Simulation summary

| formula | space group | system | functional | result | measured |
|---|---|---|---|---|---|
| KCuHfSe3 | P21/m | - | DFT (r2SCAN) | computed bandgap 0.56 eV | band gap 1.3 eV (powder, diffuse reflectance) |
| NbO2Br | P4/n | - | DFT (r2SCAN) | formation energy -2.32 eV per atom | - |
| Zr2IrNiGe4 | Pm | -1.5% uniaxial strain along [001] | DFT (LDA) | density of electronic states g(E) within roughly 0.2 eV on either side of the Fermi level 0.364 states/eV per atom | - |
| Al1 Rh2 Zr2 | Immm | - | DFT (r2SCAN) | hyperbolic spectral bandwidth Δ(ħω) 0.00 eV; mean imaginary part of the interband dielectric function from 800 to 2500 nm 36 | - |